First-principles data

orthorhombic TiSi39C40 (space group Pmm2) was studied in HSE, where its net magnetization equals 0.0 Bohr magnetons per atom.
orthorhombic Ca2Au3Ga4 (space group Cmce) was studied in r²SCAN, where its imaginary part of the interband dielectric function at 0.5 eV equals 137, its imaginary part of the interband dielectric function at 0.75 eV equals 72, its imaginary part of the interband dielectric function at 1 eV equals 47, its imaginary part of the interband dielectric function at 1.25 eV equals 38, its imaginary part of the interband dielectric function at 1.5 eV equals 27 and its imaginary part of the interband dielectric function at 2 eV equals 16.
monoclinic Mg2MnIn3S8 (space group C2/m) was studied in r²SCAN, where its single-axis rms displacement u_rms (Mg, 0 K) equals 0.058 Å, its single-axis rms displacement u_rms (Mn, 0 K) equals 0.048 Å, its single-axis rms displacement u_rms (In, 0 K) equals 0.041 Å and its single-axis rms displacement u_rms (S, 0 K) equals 0.052 Å.
Within r²SCAN, Mg3Zn2Sn (space group P4/mmm) is found to have a real permittivity ε′ at 633 nm of -17 and a dielectric loss factor ε″ at 633 nm wavelength of 13.
Within r2SCAN+SOC, n-type carriers in trigonal HfW2O8 (hafnium tungstate) (space group P-3m1) is found to have a Seebeck coefficient at 600 K and a carrier concentration of 1e+18 cm⁻³ of -615 μV K⁻¹, a Seebeck coefficient at 600 K and a carrier concentration of 1e+19 cm⁻³ of -418 μV K⁻¹, a Seebeck coefficient at 600 K and a carrier concentration of 1e+20 cm⁻³ of -230 μV K⁻¹ and a Seebeck coefficient at 600 K and a carrier concentration of 1e+21 cm⁻³ of -90 μV K⁻¹.
rhombohedral AlCdInO4 (space group R3m) was studied in GGA-PBEsol, where its cell volume per atom equals 12 A^3/atom.
ZrRuZn2 (space group P4/mmm) (on the lattice of ZrRuAu2) was studied in LDA+SOC (remark: doubtful), where its avg. Fermi velocity vF equals 4.077 10⁵ m/s.
Within GGA-PBEsol, orthorhombic GaAl4NAs4 (space group Imm2) (at 6 GPa) is found to have a frequency of the lowest Γ-point optical mode (negative values denote imaginary frequencies) of 62.16 1/cm.
C2H4CdN8O2 (space group P-1) was studied in r2SCAN+rVV10 shifted to the HSE06 gap, where its static index of refraction (electronic only) equals 1.77, its optical dielectric constant equals 3.14, its n at 589 nm equals 1.80, its Δn(λ → ∞) equals 0.384, its refractive-index anisotropy at 589 nm equals 0.417 and its Abbe value equals 34.
Within r²SCAN, cubic Sr4Ta6O19 (space group I23) is found to have a r2SCAN high-frequency relative permittivity of 4.07.
Within r²SCAN, monoclinic praseodymium scandium borate is found to have an elastic modulus c11 of 176 GPa, an elastic modulus c12 of 160 GPa, an elastic modulus c13 of 121 GPa, an elastic modulus c22 of 316 GPa, an elastic modulus c23 of 107 GPa and an elastic modulus c33 of 232 GPa.
Within GGA-PBEsol, full-Heusler Ni2VSn is found to have a cell volume per atom of 13 A^3/atom. As measured, it has a volume of 13.74 Å³/atom (diffraction).
Mg2GeO4 (space group Fd-3m) was studied in GGA-PBEsol, where its frequency of the lowest Γ-point optical mode (negative values denote imaginary frequencies) equals 204.2 1/cm, its mean phonon thermal conductivity κph at a temperature of 300 K equals 32.54 W m-1 K-1 and its isotropic average of the lattice thermal conductivity tensor at 300 K in the absence of isotopic disorder equals 33.92 W m-1 K-1.
monoclinic Rb(NH3)2Br (space group C2/c) was studied in HSE, where its calculated bandgap energy equals 5.4 eV.
Within r²SCAN, Ge substituting for As in tetragonal MnPd5As (space group P4/mmm) (1 in 4) is found to have a substitutional energy of 0.0 eV.
The (1 0 -1) surface plane of monoclinic SrTeO3 (strontium tellurite) (space group P2_1/c) (O-terminated, with O and O beneath, from the bulk band edges) was studied in r²SCAN, where its surface ionization potential equals 6.5 eV.
monoclinic K2RuBr4Cl2 (space group C2/m) was studied in r2SCAN+rVV10, where its average net Bader charge per K atom equals 0.87 e, its average net Bader charge per Ru atom equals 1.22 e, its average net Bader charge per Br atom equals -0.49 e and its average net Bader charge per Cl atom equals -0.50 e.
hexagonal NiGaO3 (space group P6_3/mmc) (-1% biaxial strain in the (11-20) plane) was studied in HSEsol, where its net magnetization equals 0.2 Bohr magnetons per atom.
monoclinic Bi2Fe3O7 (space group P2_1) was studied in r2SCAN+rVV10, by a search for non-collinear orders, where its net moment μ_net with unconstrained spin directions equals 0.00 μB per formula unit.
Within r²SCAN, orthorhombic TaNbRhPt (space group Pmmm) is found to have a formation energy from the elements of -0.6 eV/atom.
Within HSE, P substituting for O in amorphous O60La20Al20 (mean over sites) (remark: this method failed its lab check; a learned potential made the glass) is found to have an effective Hubbard U in charge state 0 of -1.00 eV.
Within r2SCAN+rVV10, the 121Sb Mössbauer spectrum of monoclinic K4SbBr (space group C2/c) is found to have a Sb isomer shift δ (vs. InSb) of 0.83 mm/s, a Sb quadrupole coupling constant of -2.83 mm/s, a main component Vzz of the EFG tensor at Sb of 6.45 ×10²¹ V/m² and a Sb quadrupolar asymmetry parameter ηQ of 0.25.
hexagonal Mo4InGaC2 (space group P-6m2) was studied in r²SCAN, where its Mo 4d partial density of states at the Fermi level per eV per Mo atom equals 0.92, its In 5s partial density of states at the Fermi level per eV per In atom equals 0.094, its In 5p partial density of states at the Fermi level per eV per In atom equals 0.17, its Ga 4s partial density of states at the Fermi level per eV per Ga atom equals 0.082, its Ga 4p partial density of states at the Fermi level per eV per Ga atom equals 0.20 and its C 2p partial density of states at the Fermi level per eV per C atom equals 0.12.
the Ba3Au–a-ZrO2 interface was studied in r2SCAN with HSE06 band edges (remark: a learned potential made the glass; doubtful), where its Schottky barrier to the valence band equals 4.33 eV.
Within WC, cubic Cs2NaLuI6 (space group Fm-3m) (remark: doubtful) is found to have a conduction-band effective mass of 0.97 m_0.
tetragonal Y2CoIr3Si4 (space group P-4m2) was studied in r²SCAN, where its formation energy from the elements equals -1.0 eV/atom.
orthorhombic Rh2In2Ga (space group Immm) was studied in r²SCAN, where its Rh 4d partial density of states at the Fermi level per eV per Rh atom equals 0.43, its In 5s partial density of states at the Fermi level per eV per In atom equals 0.064, its In 5p partial density of states at the Fermi level per eV per In atom equals 0.26, its Ga 4s partial density of states at the Fermi level per eV per Ga atom equals 0.074 and its Ga 4p partial density of states at the Fermi level per eV per Ga atom equals 0.17.
Within r²SCAN, tetragonal Y2ZrZn (space group P4/mmm) (remark: The state that began with all its spins parallel has lost its moments, and lies 27 meV per spin above this order in r2SCAN, which is far less than parallel spins do in the model. So its spins don't follow the model, and none of these values can be relied on) is found to have an antiferromagnetic-to-paramagnetic transition temperature of 266 K, a mean-field transition temperature TMF of 407 K, an asymptotic Curie temperature of -333 K and a spin wave (SW) bandwidth WSW of 251 meV.
hexagonal BaAg2Al (space group P6_3/mmc) was studied in GGA-PBEsol, where its frequency of the lowest Γ-point optical mode (negative values denote imaginary frequencies) equals 35.09 1/cm.
Within r²SCAN, monoclinic Co4RhS8 (space group C2/m) is found to have a modulus of rigidity of 47.5 GPa, a Young's modulus of elasticity of 121 GPa, a Poisson's ratio of 0.28, a calculated density of 4.93 g/cm^3, a bulk modulus (K) of 84.8 GPa and a universal anisotropy index A^U of 0.88.
N-type carriers in triclinic BaAg2SnTeS3 (space group P1) was studied in r2SCAN+SOC (remark: The undoped crystal's own electrons and holes change the coefficient by 10 μV/K or more up to 10¹⁸ per cm³ at 900 K, and the second set's often at heavier doping and lower temperature too. Those values hang on the gap, and on giving electrons and holes the same relaxation time. r2SCAN usually makes a gap too narrow. HSE06 gives these bands a gap of 1.31 eV), where its Seebeck coefficient at 300 K and a carrier concentration of 1e+18 cm⁻³ equals -358 μV K⁻¹, its Seebeck coefficient at 300 K and a carrier concentration of 1e+19 cm⁻³ equals -181 μV K⁻¹, its Seebeck coefficient at 300 K and a carrier concentration of 1e+20 cm⁻³ equals -94 μV K⁻¹ and its Seebeck coefficient at 300 K and a carrier concentration of 1e+21 cm⁻³ equals -56 μV K⁻¹.
Within r²SCAN, monoclinic Na3Ca2PaS6 (space group C2/m) is found to have an electron effective mass me* at 8° from a of 45 m_0 and an electron effective mass along b of 47 m_0.